DFT results

[DFT (r2SCAN)] monoclinic Sr2CaPtO6 (P21/c, No. 14): net magnetization = 0.20 μB per atom
[r²SCAN+rVV10] triclinic C22H32S4 (P-1, No. 2): C44 = 4.6 GPa, C55 = 12.5 GPa, C66 = 4.8 GPa, C14 = 0.0 GPa, C15 = 4.3 GPa, C16 = 1.6 GPa
[r²SCAN+rVV10] trigonal CaMg2Sb2 (P-3m1, No. 164), calculated at 300 K: lattice heat conductivity = 5.8 W/m-K, monoisotopic lattice thermal conductivity = 5.9 W/m-K, polycrystalline lattice thermal conductivity (100 nm grain size) = 3.5 W/m-K, lattice contribution to the thermal diffusivity = 4.2 mm²/s, CV = 1.39 MJ/(m³ K), specific-heat-weighted anharmonic phonon linewidth in percent of frequency = 1.3; vs measured: thermal conductivity = 4.55 W/(m K) (polycrystal, 295 K, laser flash)
[hybrid DFT (HSE06)] rhombohedral K2MgC2O6 (R-3m, No. 166): theoretical largest spacing between adjacent energy levels near the Fermi level = 6.143 eV, theoretical HOMO-LUMO gap = 6.143 eV
[r²SCAN+rVV10] zinc-blende InAs (F-43m): average volume per atom = 28.1 Å^3/atom; vs measured: volume = 27.79 Å³/atom (diffraction)
[DFT (r2SCAN)] monoclinic BaBe(BF4)F3 (001) surface (P21, No. 4): valence band maximum below the vacuum level = 10.81 eV
[r²SCAN+rVV10] triclinic In2SiS3 (P-1, No. 2): C11 = 32.8 GPa, C12 = 9.9 GPa, C13 = 10.9 GPa, C22 = 30.3 GPa, C23 = 9.9 GPa, C33 = 44.2 GPa
[DFT (r2SCAN)] SrCeN2 (R-3m): αe = 4.51, hole Fröhlich parameter αh = 1.73, stabilisation energy of the hole polaron = 109 meV, m_pol (holes) = 1.5 m_0, effective LO phonon energy ħω_LO = 61 meV
[r²SCAN with spin–orbit coupling] witherite (BaCO3) (Pnma): spin-orbit-induced spin splitting in the valence band = 0.00 meV, valence-band linear Rashba/Dresselhaus spin-splitting coefficient = 0.00 eV Å, spin splitting ΔCB = 0.00 meV, spin-splitting strength α in the conduction band = 0.00 eV Å
[DFT (r2SCAN)] ScCo3B2 (P6/mmm): electronic density of states at the Fermi level N(EF) = 0.33 per eV per atom
[r²SCAN+rVV10] rhombohedral HgIn2ThI6 (R3, No. 146): Th 5f orbital occupancy per atom = 0.6, occupied Th 5f band center relative to the valence band maximum = -1.87 eV, I 5p orbital occupancy per atom = 5.2, occupied I 5p band center relative to the valence band maximum = -2.38 eV
[DFT (r2SCAN)] cubic Zn2Ge3O8 (P4332, No. 212): highest lattice vibrational frequency = 778 cm^-1, highest Γ-point LO phonon wavenumber = 778 cm^-1, average phonon wavenumber = 409 cm^-1, Debye temperature from the mean phonon frequency = 784 K, maximum phonon gap width Δω_max = 24 cm^-1, ZPVE = 76.0 meV per atom